Computed values

| Compound | Symmetry | System | measured | Method | Calculated energy band gap [eV] |
|---|---|---|---|---|---|
| CsPbPuI6 | P312 | - | - | HSE06 | 2.8 |
| Zn3Cu3S5Se | P1 | - | - | r²SCAN | 0.0 |
| LaPdPt4 | F-43m | - | - | r²SCAN | 0.0 |
| MnSnN2 | Pna21 | - | - | HSE06 | 1.4 |
| CrMo2Se4S2 | Pc | - | - | HSE06 | 0.0 |
| CuZnGaSe3 | Cm | - | - | HSE06 | 1.2 |
| HgBe3O4 | Pmn21 | - | - | r2SCAN+rVV10 | 1.4 |
| Y2ZnGe3 | P-6m2 | - | - | HSEsol+SOC | 0.0 |
| C10H10Ru | Pnma | [100]–[001] shear strain: +1.5% | - | HSE06+D3 | 5.2 |
| TiAs2O7 | P21/c | - | - | r²SCAN | 3.5 |
| 2H-tantalum disulphide | - | - | - | rev-vdW-DF2 | 0.0 |
| Ba4Ce3O10 | I4/mmm | - | - | HSE06 | 4.3 |
| wurtzite beryllium monoxide | P63mc | r2SCAN-optimized structure | band gap 10.6 eV | HSE06 | 9.6 |
| CsAgI2 | P4/nmm | - | - | HSE06 | 2.3 |
| Zn2SSe | Pmn21 | - | - | r²SCAN | 2.2 |
| AgBi2F12 | P-1 | - | - | HSE06 | 2.9 |
| AlGa3Te3Se | Cm | -0.5% biaxial strain in the (001) plane | - | HSE06+D3 | 1.5 |
| Ge3Si | P-4m2 | - | - | HSE06 | 0.9 |
| Nb3CAs | Cmcm | - | - | PBEsol | 0.0 |
| Ba2SnOF6 | Cc | - | - | r²SCAN | 4.9 |
| paracostibite (cobalt sulfoantimonide) | - | - | band gap 0.62 eV (single crystal, 10 K, absorption edge in optical conductivity) | HSE06 | 1.3 |
| KEuPSe4 | P21/m | using the r2SCAN-rVV10 relaxed structure | optical gap 1.88 eV (at an unstated temperature) | LC-ωPBE | 6.6 |
| Ni6SnTe2 | I4mm | - | - | HSE06 | 0.0 |
| Zr2P4O13S | C2 | - | - | HSE06 | 3.8 |
| copper(I) hexafluoroarsenate | Fm-3m | - | - | r²SCAN | 0.0 |
| Ti5MoCo4 | P4/mmm | biaxial ε∥ = +1.5%, (110) plane | - | PBEsol | 0.0 |
| InZnVF6 | P312 | spin-unpolarized | - | LDA | 0.0 |
| C8H5NiS5 | P21 | P = 3 GPa | - | HISS | 1.4 |
| stannite-type copper manganese tin sulfide | - | - | band gap 1.59 eV (stannite, direct) | HSE06 | 1.3 |
| Ag3(PF6)F2 | C222 | - | - | HSE06 | 3.2 |
| Fe2Ni3Pd4 | C2/m | - | - | HSE06 | 0.0 |
| CsRbThBaS4 | P2/m | constrained to the CsRbThPbS4 lattice | - | r2SCAN+SOC | 2.5 |